Calculated properties

non-crystalline 52.7Ta2O5·47.3TiO2 by r2SCAN+rVV10 (remark: a learned potential made the glass) -> density 6.767 g/cm³, Young's modulus 96.582 GPa, mean coordination of the cations 5.718, mean bond length 1.956 Å, formation energy -3.104 eV/atom
monoclinic AuBO3 (#14) by r2SCAN+rVV10 -> mean Bader charge (Au) 1.34 e, mean Bader charge (B) 2.41 e, mean Bader charge (O) -1.25 e
Nb3TeCl7 (P-3m1), electrons by r2SCAN+SOC (remark: The undoped crystal's own electrons and holes change the coefficient by 10 μV/K or more up to 10¹⁸ per cm³ at 600 K and up to 10¹⁹ at 900 K, and the second set's often at heavier doping and lower temperature too. Those values hang on the gap, and on giving electrons and holes the same relaxation time. r2SCAN usually makes a gap too narrow. HSE06 gives these bands a gap of 1.57 eV; The electrons are so heavy that they may hop rather than move in bands, which the calculation assumes) -> Seebeck coefficient at 300 K (doping 1e+18 per cm³) -746 μV/K, Seebeck coefficient at 300 K (doping 1e+19 per cm³) -548 μV/K, Seebeck coefficient at 300 K (doping 1e+20 per cm³) -350 μV/K, Seebeck coefficient at 300 K (doping 1e+21 per cm³) -154 μV/K
Sc6Te2Se (P-62m) by r2SCAN -> volume 21.6 Å³ per atom
Ce4OS4Cl2 (Cmc21) by r2SCAN -> field gradient Vzz (O) 1.25 ×10²¹ V/m², field gradient's asymmetry (O) 0.11, quadrupole coupling size (O) 0.772 MHz, highest NQR line (O) 0.231 MHz, field gradient Vzz (Cl) -2.40 ×10²¹ V/m², field gradient's asymmetry (Cl) 0.26
tetragonal MoO2 (100)/rhombohedral Ga2O3 (01-12) interface by r2SCAN+rVV10 -> shortest distance across 1.87 Å, interface dipole 2.44 eV
non-crystalline Ge28Sb5Te24Se43 by r2SCAN with HSE06's shift (remark: a learned potential made the glass) -> refractive index at 1550 nm 3.090
cubic RbLi3Cd4F12 (#204) by r2SCAN+SOC -> valence spin splitting 0.00 meV, valence spin splitting coefficient α 0.00 eV Å, conduction spin splitting 0.00 meV, conduction spin splitting coefficient α 0.00 eV Å
triclinic Re2SSeTe2 (#2), 2D form, 1 layer thick by r2SCAN+D3(BJ) (remark: doubtful) -> mean electron mass 3.04 electron masses
non-crystalline Zr18.18Al18.18O63.64, In substitutional on Al by HSE06 (remark: this method failed its lab check; a learned potential made the glass) -> standard deviation over sites of the transition level above valence band (0/-1) 0.34 eV, standard deviation over sites of the transition level above valence band (-1/-2) 0.37 eV, standard deviation over sites of the transition level above valence band (0/-2) 0.26 eV
NbGa3 (001)/PtO2 (100) interface by r2SCAN+rVV10 -> shortest distance across 1.92 Å, interface dipole -2.57 eV
orthorhombic Pb2YInS5 (#36) by r2SCAN+rVV10 -> field gradient Vzz (Y) 2.13 ×10²¹ V/m², field gradient's asymmetry (Y) 0.79, field gradient Vzz (In) 10.9 ×10²¹ V/m², field gradient's asymmetry (In) 0.93, quadrupole coupling size (In) 204 MHz, highest NQR line (In) 31.5 MHz
tetragonal Ca5Pt2Ag (#140) by r2SCAN -> field gradient Vzz (Ag) -3.97 ×10²¹ V/m², field gradient's asymmetry (Ag) 0.00
MgSiO3 post-perovskite (Cmcm), +2% uniaxial strain along [010], other dimensions held by PBEsol -> calculated band gap 4.69 eV [measured: unstrained MgSiO3 (enstatite, Pbca): band gap 8.8 eV (300 K, normal-incidence specular reflectance)]
monoclinic Na2CuAl3Se6 (#15) by r2SCAN -> bulk modulus 37 GPa
monoclinic YSbO2S (#11) by r2SCAN -> bulk modulus 79 GPa
orthorhombic NaBaInSe3 (#63) by r2SCAN+rVV10 -> hole mass (along a) 0.56 m_e, hole mass (along b) 2.0 m_e, hole mass (along c) 4.2 m_e
P4mm PbTiO3(100) on R-3m CaGa2As2(10-14) by r2SCAN+rVV10 with HSE06 band edges -> valence offset (film less substrate) -3.15 eV, conduction offset (film less substrate) -0.698 eV
CoNi2Al (P4/mmm) by r2SCAN+rVV10 -> density of states within about 0.2 eV of the Fermi level 0.554 states/eV per atom, mean Fermi velocity 3.057 10⁵ m/s, spin polarisation near the Fermi level -62.89 %, largest spin moment on one atom 1.753 μB, orbital moment of the most magnetic element 0.067 μB
monoclinic ScTa6C3S6 (#12) by r2SCAN -> resistivity times mean free path along worst axis 151 ×10⁻¹⁶ Ω m²
CaFe3(CO3)4 (R3) by r2SCAN+U -> Curie Weiss temperature -12 K
tetragonal AgCu3O4 (#84) by HSE06 -> sizes of the largest moments within atomic spheres (Cu) 0.69 μB
triclinic Ba2Se3S (#1) by r2SCAN+rVV10 -> gap slope with pressure -28.7 meV/GPa, calculated gap slope with log volume 1.02 eV, calculated least direct gap slope with log volume 0.75 eV, hydrostatic bulk modulus 35.5 GPa
NaBa3RuO6 (R-3c) by r2SCAN -> volume 16.0 Å³ per atom [measured: volume 15.91 Å³/atom (diffraction)]
BaBi2Sb (P4/mmm) by r2SCAN+rVV10 -> width of hyperbolic range 0.00 eV, mean interband ε2 from 800 to 2500 nm 48
triclinic Hg11ZnS12 (#1), temperature: 600, bands: hse06, carriers: electrons, doping: 19 by AMSET without the carriers' screening of phonons (r2SCAN's bands fitted to HSE06's, with spin-orbit coupling) -> mobility of electrons at 600 K by AMSET 8 cm²/(V s), mobility of electrons at 600 K by AMSET along the second-best axis 7 cm²/(V s), share of polar phonons in the pure crystal's scattering of electrons at 600 K 93 %, rate at which polar phonons scatter electrons in the pure crystal at 600 K 410.3 per ps, mobility with 10¹⁹ electrons per cm³ at 600 K by AMSET 8 cm²/(V s), conductivity with 10¹⁹ electrons per cm³ at 600 K by AMSET 12 S/cm
Rh2Sn/β-Ga2O3 (100) stack by r2SCAN -> interface energy 1.53 J/m²
tetragonal Hg2CdZnS4 (#121) by r2SCAN -> vibrational free energy (50 K) 30 meV/atom, vibrational free energy (100 K) 23 meV/atom, vibrational free energy (200 K) -1 meV/atom, vibrational free energy (298 K) -36 meV/atom, vibrational free energy (600 K) -186 meV/atom, vibrational free energy (1000 K) -444 meV/atom
Sr3NiNb2O9 (P-3m1) by r2SCAN+U -> electron mass (in the ab plane) 1.0 m_e, electron mass (along c) 2.0 m_e
CdAlSbSe (R3m), electrons by HSE06+SOC -> highest power factor over relaxation time (300 K) 1.5 ×10¹⁰ W/(m K² s), highest power factor over relaxation time (600 K) 4.0 ×10¹⁰ W/(m K² s), highest power factor over relaxation time (900 K) 7.3 ×10¹⁰ W/(m K² s)
hexagonal ZrCuAu (#187) by r2SCAN -> calculated band gap 0.00 eV
orthorhombic NaGaH4 (#63) by r2SCAN -> rms displacement at 298 K (Na, a) 0.212 Å, rms displacement at 298 K (Na, b) 0.168 Å, rms displacement at 298 K (Na, c) 0.174 Å, rms displacement at 298 K (Ga, a) 0.165 Å, rms displacement at 298 K (Ga, b) 0.141 Å, rms displacement at 298 K (Ga, c) 0.163 Å